Simulation summary

Q: What does r2SCAN meta-GGA give for NiMnSe2 (space group P-3m1)?
A: The Curie temperature is 562 K, the mean field temperature is 665 K, the Curie Weiss temperature is -409 K, the magnon bandwidth is 264 meV, the spin wave stiffness is 685 meV Å² and the exchange stiffness is 12 pJ/m.

Task: estimate the HSE06 + spin-orbit coupling result for the AlAs1−xPx (x = 0.5625)–MgS heterointerface on a (110) GaAs substrate (remark: this method failed a lab check: barrier for electrons).
Answer: electron barrier from the first layer into the second 0.391 eV

Q: What does DFT-LDA give for ZrAu7 (space group Fm-3m)?
A: The theoretical band gap is 0.00 eV.

Task: estimate the r2SCAN+U result for Fe5O7F3 (space group Pmn2_1).
Answer: volume 10.6 Å³/atom

Task: estimate the r2SCAN+rVV10 result for TlGeS (space group P-3m1).
Answer: density 6.24 g/cm³, energy above competing phases 89 meV/atom and cohesive energy 3.45 eV/atom

Q: What does r2SCAN meta-GGA give for V4Mo3Cr2 (space group C2/m)?
A: The bulk modulus is 237 GPa.

Task: estimate the r2SCAN+rVV10 and r2SCAN result for Mg2CdSe3 (space group Cc).
Answer: largest longitudinal e 0.28 C/m², largest longitudinal d 5.8 pC/N, largest shear d 10.1 pC/N, size of hydrostatic d 0.0 pC/N, largest longitudinal g 84.6 mV m/N and largest thickness coupling k2 1.4 %

Q: What does DFT-LDA give for TiAuAl (space group P-62m) (keeping the TiIrAl lattice)?
A: The density of states within about 0.2 eV of the Fermi level is 0.907 states/eV per atom.

Task: estimate the r2SCAN + spin-orbit coupling result for holes in AgAl(SO4)2 (space group C2/m) (remark: The holes are so heavy that they may hop rather than move in bands, which the calculation assumes).
Answer: Seebeck coefficient at 900 K (doping 1e+18 per cm³) 815 μV/K, Seebeck coefficient at 900 K (doping 1e+19 per cm³) 617 μV/K, Seebeck coefficient at 900 K (doping 1e+20 per cm³) 418 μV/K and Seebeck coefficient at 900 K (doping 1e+21 per cm³) 216 μV/K

Q: What does r2SCAN meta-GGA give for the (100) surface of In2Ti2O7 (space group Fd-3m) (remark: perhaps lowered by a distortion)?
A: The surface energy is 1.07 J/m2.

Q: What does r2SCAN meta-GGA give for FeCo4Ni7 (space group P-1)?
A: The elastic constant (C24) is -3.5 GPa, the elastic constant (C25) is 45.4 GPa, the elastic constant (C26) is 0.9 GPa, the elastic constant (C34) is 5.5 GPa, the elastic constant (C35) is 10.4 GPa and the elastic constant (C36) is 4.9 GPa.

Task: estimate the r2SCAN meta-GGA result for V3B4 (space group Immm).
Answer: permittivity at 633 nm (ε1) 3.2 and permittivity at 633 nm (ε2) 24

Task: estimate the r2SCAN+U result for Ba2ScMoO6 (space group I4/mmm).
Answer: electrons per atom (filled shells, Ba 5p) 5.9, band centre from the valence band top (filled shells, Ba 5p) -11.92 eV, electrons per atom (filled shells, Sc 3d) 1.2, band centre from the valence band top (filled shells, Sc 3d) -3.94 eV, electrons per atom (filled shells, Mo 4d) 3.5 and band centre from the valence band top (filled shells, Mo 4d) -4.87 eV

Task: estimate the r2SCAN + spin-orbit coupling result for p-type transport in IrBi2 (space group P2_1/c) (remark: The undoped crystal's own electrons and holes change the coefficient by 10 μV/K or more up to 10²⁰ per cm³ at 300 K, up to 10²⁰ at 600 K and up to 10²¹ at 900 K, and the second set's often at heavier doping and lower temperature too. Those values, of which some even have their sign reversed, hang on the overlap, and on giving electrons and holes the same relaxation time. HSE06 gives these bands a gap of 0.07 eV).
Answer: highest power factor over relaxation time (with a coefficient of at least 100 microvolt per K, 300 K) 14 ×10¹⁰ W/(m K² s)

Q: What does r2SCAN meta-GGA give for NaAgO (space group I4/mmm)?
A: The rms displacement along one axis at 0 K (Na) is 0.064 Å, the rms displacement along one axis at 0 K (Ag) is 0.045 Å and the rms displacement along one axis at 0 K (O) is 0.059 Å.

In experiments on TiO2 (I41/amd), the smallest direct gap is 3.98 eV (anatase, experiment quoted from earlier work).
Q: What does r2SCAN0 give for anatase TiO2 (space group I4_1/amd)?
A: The theoretical least direct gap is 5.13 eV.

Q: What does r2SCAN+U+rVV10 give for Rb2VCl4F (space group P4/mmm)?
A: The mean Bader basin volume (Rb) is 25.9 Å³, the mean Bader basin volume (V) is 8.9 Å³, the mean Bader basin volume (Cl) is 31.2 Å³ and the mean Bader basin volume (F) is 13.8 Å³.

Q: What does r2SCAN+rVV10 give for SrCaMgCl6 (space group P-31c)?
A: The field gradient Vzz (Sr) is 0.122 ×10²¹ V/m², the field gradient's asymmetry (Sr) is 0.00, the quadrupole coupling size (Sr) is 0.902 MHz, the highest NQR line (Sr) is 0.150 MHz, the field gradient Vzz (Ca) is 0.83 ×10²¹ V/m² and the field gradient's asymmetry (Ca) is 0.00.

Task: estimate the r2SCAN+rVV10 with HSE06 band edges result for the AlF3(10-14)/RhF3(10-14) heterojunction.
Answer: valence offset (film less substrate) -2.91 eV and conduction offset (film less substrate) 4.63 eV

Q: What does SevenNet-l3i5 (machine-learned potential) give for LaAgIn5 (space group P4/mmm)?
A: The formation energy is -0.31 eV/atom.

Q: What does r2SCAN meta-GGA give for Sr4Pd2Au (space group Cm)?
A: The electrons per atom (filled shells, Pd 4d) is 9.7, the band centre from the Fermi level (filled shells, Pd 4d) is -2.65 eV, the electrons per atom (filled shells, Au 5d) is 9.9 and the band centre from the Fermi level (filled shells, Au 5d) is -4.73 eV.

Q: What does r2SCAN meta-GGA give for Pr6Fe13As (space group I4/mcm)?
A: The formation energy is -0.14 eV/atom.

Task: estimate the r2SCAN+U result for Fe5O3F7 (space group C2).
Answer: energy above hull 36 meV/atom and density 4.43 g/cm³

Task: estimate the r2SCAN+rVV10 result for Zn2NI (space group Pbca).
Answer: magnetic moment 0.00 μB/atom

Q: What does r2SCAN+U give for V5O9 (space group P1)?
A: The electrons per atom (filled shells, V 3d) is 3.0, the band centre from the valence band top (filled shells, V 3d) is -3.50 eV, the electrons per atom (filled shells, O 2p) is 4.9 and the band centre from the valence band top (filled shells, O 2p) is -4.71 eV.

Q: What does DFT (PBEsol) give for Sn5S2Se2Te (space group R3m) (+1.6% biaxial strain in the (10-10) plane, other dimensions held)?
A: The energy relative to the unstrained cell is 4.745 meV/atom and the mean in-plane stress, positive in tension is 1.719 GPa.

Experimentally, CaAl2 (Fd-3m) has a bulk modulus of 47 GPa.
Task: estimate the r2SCAN meta-GGA result for C15 CaAl2.
Answer: bulk modulus 61 GPa

Q: What does r2SCAN+rVV10 give for Fe2NbSe3 (space group P2_1/m)?
A: The magnetisation is 0.46 T and the spin polarisation at Fermi level is -49 %.

Task: estimate the rVV10 result for RbTaOI3Br (space group P1).
Answer: volume 32.2 Å³/atom

Task: estimate the r2SCAN+rVV10 result for C49H26 (space group P1).
Answer: energy above hull 345 meV/atom, cohesive energy 5.61 eV/atom and density 1.38 g/cm³

Q: What does HISS give for the (110) surface of MgSc5Ni4 (space group P4/mmm) (4.5 Å film)?
A: The work function is 3.16 eV.

In experiments on unstrained MgAl2O4 (spinel, Fd-3m), the density is 3.578 g/cm³ (298 K).
Q: What does HSE06 hybrid DFT give for MgAl2O4 spinel (space group Fd-3m) (-0.5% biaxial strain in the (110) plane)?
A: The density is 3.609 g/cm³, the mean distance to the nearest neighbour is 1.913 Å, the shortest distance from Al to its first shell of neighbours is 1.909 Å, the longest distance from Al to its first shell of neighbours is 1.915 Å and the strain normal to the (110) plane is 0.312 %.